Formula	Symmetry	Case	Theory	Remark	Result	measured
TaPtSi	Pnma	-	DFT-r2SCAN	-	DOS(E$_{F}$) (with SOC) 0.48 per eV per atom; cohesive energy including spin-orbit coupling 6.51 eV atom⁻¹	-
ZrPt$_{2}$Zn	P4/mmm	-	DFT-HSE06	-	near-Fermi-level density of states (DOS, window half-width ≈ 0.2 eV) 0.351 states/eV per atom; Fermi velocity averaged over the Fermi surface 6.399 10⁵ m/s; Voigt–Reuss–Hill shear modulus 65.17 GPa; Hill-averaged Young's modulus 175.1 GPa; elastic stiffness constant C$_{11}$ 237.5 GPa; elastic stiffness constant C$_{12}$ 162.8 GPa	-
In12Ga4Ir2O15	Pnn2	O vacancy, site 4c at 0.2 0.56 0.23, in the growth that favours it most	r²SCAN with HSE06 band edges	By its imaginary polar vibration the perfect crystal would distort at 0 K, and these numbers are for the undistorted form	midgap formation energy 0.42 eV	-
Hf$_{3}$SiO$_{8}$	P$\bar{4}$3m	hole-type charge carriers	r²SCAN+SOC	The holes are so heavy that they may hop rather than move in bands, which the calculation assumes	S (300 K, doping 1e+18 cm⁻³) 860 μV K⁻¹; S (300 K, doping 1e+19 cm⁻³) 661 μV K⁻¹; S (300 K, doping 1e+20 cm⁻³) 463 μV K⁻¹; S (300 K, doping 1e+21 cm⁻³) 265 μV K⁻¹	-
NaPaCl14	P1	-	r²SCAN+rVV10	-	avg. Bader vol. (Na) 9.8 Å³; avg. Bader vol. (Pa) 17.6 Å³; avg. Bader vol. (Cl) 30.4 Å³	-
C$_{12}$H$_{14}$N$_{4}$NiO$_{6}$	P$\bar{1}$	-	r²SCAN+rVV10 shifted to the HSE06 gap	-	index of refraction at 589 nm along a principal axis tilted 51° from a 1.49; n at 589 nm along the indicatrix axis 19° from the crystallographic c axis 1.85; index of refraction at 589 nm along a principal axis tilted 41° from a 1.91	-
gamma′-Ni$_{3}$Al	-	-	WC	-	magnetic moment 0.10 Bohr magnetons per atom	net moment 0.0563 μB/atom (at a low temperature)
Mg$_{5}$SeS$_{4}$	I4/mmm	pair: S Se	PET-MAD, in a cluster expansion on structures that the potential relaxed and DFT didn't	-	cluster-expansion antisite content at 1000 K based on a machine-learning force field 80 %; ordering energy from an MLIP-based cluster expansion -2 meV/atom	-
Au$_{2}$InGa$_{3}$	P$\bar{1}$	-	DFT-r2SCAN	-	5d-projected electron count per Au site in the occupied bands 9.5; E$_{F}$-referenced center of mass of the occupied Au 5d partial DOS -5.34 eV; 5s-projected electron count per In site in the occupied bands 1.3; E$_{F}$-referenced center of mass of the occupied In 5s partial DOS -4.89 eV; 5p-projected electron count per In site in the occupied bands 1.8; E$_{F}$-referenced center of mass of the occupied In 5p partial DOS -4.10 eV	-
CaCo2GeP	I4mm	on the lattice of SrCo2GeP	OFR2	-	near-Fermi-level density of states (DOS, window half-width ≈ 0.2 eV) 0.485 states/eV per atom	-
Ta4W3Fe	Pmmm	-	r²SCAN+SOC	-	orbital moment per Fe atom (M ∥ c) 0.085 Bohr magnetons; μ$_{orb}$ of Fe (spins ∥ b) 0.068 Bohr magnetons	-
RbDyO$_{2}$	R$\bar{3}$m	-	DFT-r2SCAN	4f levels left out	distance to the convex hull 0.0 meV/atom; ρ 6.82 g/cm³	-
NaV$_{2}$O$_{4}$	C2/c	-	r²SCAN+U	-	shear modulus G 39.6 GPa; Young's modulus 103 GPa; transverse contraction ratio 0.29; ρ 3.77 g/cm³; bulk modulus (K) 64.4 GPa; Ranganathan–Ostoja-Starzewski anisotropy index 14	-
MgHf$_{2}$Rh$_{4}$Zn	R$\bar{3}$m	-	DFT-r2SCAN	-	asymmetry parameter of the electric field gradient at Zn 0.00; Zn quadrupolar coupling constant C$_{Q}$ (absolute value) 0.123 MHz; highest NQR transition frequency for Zn 0.037 MHz	-
amorphous Si21In11Te68	-	-	r²SCAN+rVV10	a learned potential made the glass	ε$_{∞}$ 9.78; relative permittivity ε$_{r}$ (static) 15.9	-
Y2FeRh4B4	Fmmm	-	DFT-r2SCAN	-	avg. Bader vol. (Y) 14.1 Å³; avg. Bader vol. (Fe) 12.3 Å³; avg. Bader vol. (Rh) 16.4 Å³; avg. Bader vol. (B) 9.1 Å³	-
MoCdInF$_{6}$	P312	-	DFT-r2SCAN	-	lowest Γ-point phonon frequency excluding acoustic modes (imaginary reported as negative) 51.87 cm-1	-
NiCu$_{2}$Al	I4/mmm	(100) surface, film thickness 3.5 Å	DFT-HSE06	-	calculated band gap 0.00 eV	-
Ca$_{4}$Ag$_{2}$AuIn	R$\bar{3}$m	-	DFT-r2SCAN	-	shear modulus G 22.2 GPa; Young's modulus 57.1 GPa; transverse contraction ratio 0.29; ρ 5.63 g/cm³; bulk modulus (K) 44.4 GPa; Ranganathan–Ostoja-Starzewski anisotropy index 0.27	-
Y2NiSi	P21/m	-	DFT-r2SCAN	-	stiffness coefficient c$_{46}$ 1.7 GPa	-
MnFe$_{2}$Ru	I4/mmm	-	DFT-r2SCAN	-	bulk modulus B 156 GPa	-
Pa$_{3}$SiN$_{6}$	Cmc2$_{1}$	-	DFT-r2SCAN	-	distance to the convex hull 70 meV/atom; cohesive energy per atom 6.99 eV atom⁻¹; ρ 9.82 g/cm³; formation energy E$_{f}$ calculated with spin–orbit coupling (SOC) -1.757 eV atom⁻¹	-
Y$_{4}$Pt$_{3}$Ag	Pm	-	DFT-r2SCAN	-	calculated band gap 0.00 eV	-
MnNpI$_{6}$	P$\bar{3}$1m	-	r²SCAN+U+rVV10	-	EFG V$_{zz}$ (Mn) -0.38 ×10²¹ V/m²; asymmetry parameter of the electric field gradient at Mn 0.03; Mn quadrupolar coupling constant C$_{Q}$ (absolute value) 3.03 MHz; highest NQR transition frequency for Mn 0.909 MHz; EFG V$_{zz}$ (I) -21.8 ×10²¹ V/m²; asymmetry parameter of the electric field gradient at I 0.62	-